Simulation summary

When Co₃O₂F₄ (space group P2₁/c, No. 14) (600 K) is calculated with r2SCAN+U, the phonon thermal conductivity is 3.7 W m⁻¹ K⁻¹, the lattice thermal conductivity κ_pure of isotopically pure material is 3.7 W m⁻¹ K⁻¹, the lattice thermal conductivity κL for 100 nm grains is 3.3 W m⁻¹ K⁻¹, the lattice contribution to the thermal diffusivity is 1.0 mm²/s, the volumetric heat capacity at constant volume is 3.62 MJ/(m³ K) and the heat-capacity-weighted anharmonic linewidth-to-frequency ratio in percent is 4.5.
We ran DFT-r2SCAN on SnRh₁₅Ti₄ (space group P4/mmm, No. 123) and found that its width of the energy range where the principal components of Re ε differ in sign is 0.00 eV and its average interband contribution to Im(ε) in the 800–2500 nm range is 53.
We ran DFT-r2SCAN on AuPtHf₂ (space group P2₁/m, No. 11) and found that its modulus of rigidity is 52.4 GPa, its E-modulus is 143 GPa, its transverse contraction ratio is 0.36, its mass per unit volume is 16.1 g/cm3, its bulk modulus (K) is 170 GPa and its universal elastic anisotropy index is 4.4.
We ran DFT-HSE06 on the (11-20) surface of Sc4Ru2PdGa (space group R-3m) (9.1 Å film) (remark: doubtful: it includes the strain energy of another functional's geometry) and found that its specific surface energy is 1.66 J/m2.
We ran DFT-r2SCAN on Au (space group Fm3̄m, No. 225) (ε_[111] = -0.75%, uniaxial) (remark: doubtful: the k-mesh, or the interpolation on it, may be too coarse) and found that its average volume per atom is 17.5 Å³/atom. When unstrained Au (Fm-3m) is measured, the volume is 16.96 Å³/atom (diffraction).
We ran r2SCAN+rVV10 with HSE06 band edges on a rhombohedral MgPSe₃(0001)/hexagonal GaN(0001)A junction and found that its valence band offset of MgPSe₃ with respect to GaN is 0.73 eV and its conduction band offset of MgPSe₃ with respect to GaN is 0.53 eV.
We ran DFT-HSE06 on P on Ge's site next to interstitial F in zinc-blende SiGe (space group F-43m) (an ordered alloy) (remark: F_i can rearrange into a lower defect) and found that its complex binding energy for EF = Ev + Eg/2 (> 0 is attractive) is 0.61 eV, its complex binding energy for n-type limit, EF = Ec (> 0 is attractive) is 0.61 eV and its complex binding energy for neutral pair from neutral constituents (> 0 is attractive) is 1.71 eV.
When Al₃Pm (space group R3̄m, No. 166) (elements: metals) is calculated with DFT-r2SCAN, the ΔE for the lowest-energy site swap of two unlike atoms is 3.24 eV.